Simulation summary

Lu2O2Te (P-3m1) was studied in DFT (r2SCAN), where its volume equals 17.8 Å³/atom.
Within hybrid DFT (HSE06), Li3Hg2Re3O12 (I-4m2) is found to have a calculated band gap of 3.79 eV.
Within DFT (r2SCAN), Sn2Ge3O8 (R-3m) is found to have a volume of 15.7 Å³/atom.
cesium sodium hexacyanocobaltate(III) (Fm-3m) was studied in r2SCAN+rVV10, where its density equals 2.67 g/cm³, its energy above competing phases equals 57 meV/atom and its cohesive energy equals 5.41 eV/atom.
Within PET-OMat-S (machine-learned potential), ordered Zr0.75Hf0.25N (Cmmm) (remark: without LO-TO splitting) is found to have a highest zone-center phonon of 490 cm-1.
Within DFT (r2SCAN), CeCdF6 (Pmn21) is found to have a bulk modulus of 74 GPa.
ZrNbZn4 (F-43m) was studied in DFT (r2SCAN), where its formation energy equals -0.28 eV/atom.
Within GLLB-SC, ordered Sc0.5Al0.5N (P-4m2) (biaxially strained by +0.75% in the (100) plane) is found to have a calculated band gap of 4.46 eV.
Within r2SCAN+rVV10, the (0001) TlZrSe2 surface (P-3m1) is found to have a work function of 2.89 eV.
Li2ReBr6 (P-31m) was studied in r2SCAN+rVV10, where its largest atomic moment equals 1.98 μB, its magnetisation equals 0.00 T and its lead of parallel spins over the best other order equals -14 meV per magnetic atom.
Within r2SCAN+rVV10, Sb4SeS5 (P1) is found to have a magnetic moment of 0.00 μB/atom.
Within hybrid DFT (HSE06), Sm6O8(O2) (C2/m) (remark: 4f levels left out) is found to have a calculated band gap of 5.16 eV.
Within r2SCAN+rVV10, LiAg2 (P-3m1) is found to have a formation energy of -0.07 eV/atom.
TlSiP (P-3m1) was studied in r2SCAN, from the Fermi surface, where its mean plasma frequency equals 3.80 eV.
Within DFT (r2SCAN), LaYbAl4 (F-43m) is found to have a shear modulus of 46.1 GPa and a Young's modulus of 113 GPa.
Within DFT (PBE), Gd2GaAsS2 (P-3m1) is found to have a density of 5.76 g/cm³, an energy above competing phases of 125 meV/atom and a cohesive energy of 4.60 eV/atom.
Measurements on NaHSO4 (P-1) find a density of 2435 kg/m³ (286 K) and a cohesive energy of 651.4 kcal/mol (standard atomization enthalpy). sodium hydrogen sulfate (Cc) was studied in r2SCAN+rVV10, where its density equals 2.41 g/cm³, its energy above competing phases equals 9 meV/atom and its cohesive energy equals 4.21 eV/atom.
Within r2SCAN+rVV10, Ta6C3O (R-3m) is found to have a density of 14.25 g/cm³, an energy above competing phases of 39 meV/atom, a cohesive energy of 8.62 eV/atom and a states at Fermi level of 0.28 per eV per atom.
Cs2Rb7I9 (Amm2) was studied in DFT (r2SCAN), where its energy above competing phases equals 51 meV/atom.
Ca2OsH7 (Fmm2) was studied in DFT (r2SCAN), where its density equals 4.44 g/cm³, its cohesive energy equals 3.32 eV/atom and its states at Fermi level equals 0.274 per eV per atom.
B3Sb2As (Imm2) was studied in DFT (PBEsol), where its density equals 5.915 g/cm³, its mean distance to the nearest neighbour equals 2.136 Å, its mean distance from As to its 4 nearest neighbours equals 2.099 Å and its mean distance from Sb to its 4 nearest neighbours equals 2.256 Å.
BiAl2Te2 (P-3m1) was studied in r2SCAN+D4, where its formation energy equals -0.33 eV/atom.
In experiments on unstrained Pt (Fm-3m), the plasma energy is 5.15 eV (Drude fit by eye to infrared optical constants). Pt (Fm-3m) (+1.2% shear strain between [110] and [001]) was studied in rev-vdW-DF2, where its density of states within about 0.2 eV of the Fermi level equals 1.845 states/eV per atom, its mean Fermi velocity equals 4.121 10⁵ m/s, its Drude plasma energy (mean over directions) equals 8.610 eV, its resistivity times mean free path, ρλ (mean over directions) equals 3.588 10⁻¹⁶ Ω m², its energy relative to the unstrained cell equals 0.465 meV/atom and its shear stress equals 0.851 GPa.
In experiments on Mg2Sn (Fm-3m), the shear modulus is 34.2 GPa (single crystal, isotropic average of measured single-crystal elastic constants), the C11 is 82.4 GPa (300 K), the C12 is 20.8 GPa (sound velocities) and the C44 is 36.6 GPa. Within PET-OMAD-S (machine-learned potential), antifluorite magnesium stannide (Fm-3m) is found to have a shear modulus (Hill average) of 21.90 GPa, a Young's modulus (Hill average) of 56.61 GPa, an elastic constant C11 of 69.25 GPa, an elastic constant C12 of 33.57 GPa, an elastic constant C44 of 25.12 GPa and a highest zone-centre vibration of the computed cell of 259.4 cm⁻¹.
TiTaAl2 (P4/mmm) was studied in DFT (PBEsol) (remark: doubtful), where its mean Fermi velocity equals 3.839 10⁵ m/s.
Within DFT (PBEsol), CaSnH (P4/nmm) is found to have a magnetic moment of 0.00 μB/atom.
RuPSe (P21/c) was studied in DFT (r2SCAN), where its hole mass in the heaviest direction equals 2.04 mₑ, its holes' distance to the next band at their edge equals 0.73 eV, its electrons' least distance to the next band, among the states near their edge equals 0.22 eV, its holes' least distance to the next band, among the states near their edge equals 0.67 eV and its mean mass of the heavier carrier equals 1.29 mₑ.
YLuAl2O6 (P-3m1) (biaxially strained by +1.6% in the (0001) plane) was studied in DFT (r2SCAN), where its calculated band gap equals 4.13 eV.
Within DFT (r2SCAN), CaY2Al3Si3 (P-62m) is found to have a density of 3.41 g/cm³, an energy above competing phases of 18 meV/atom, a cohesive energy of 4.48 eV/atom and a states at Fermi level of 0.30 per eV per atom.
NiIr3 (P4/mmm) was studied in DFT (r2SCAN), where its volume equals 13.3 Å³/atom.
Within PBEsol+D3, InB3P4 (P-4m2) (remark: doubtful: it includes the strain energy of another functional's geometry) is found to have a formation energy of -0.16 eV/atom.
RbLiTlAsO4 (Cmc21) was studied in hybrid DFT (HSE06), where its calculated band gap equals 4.71 eV.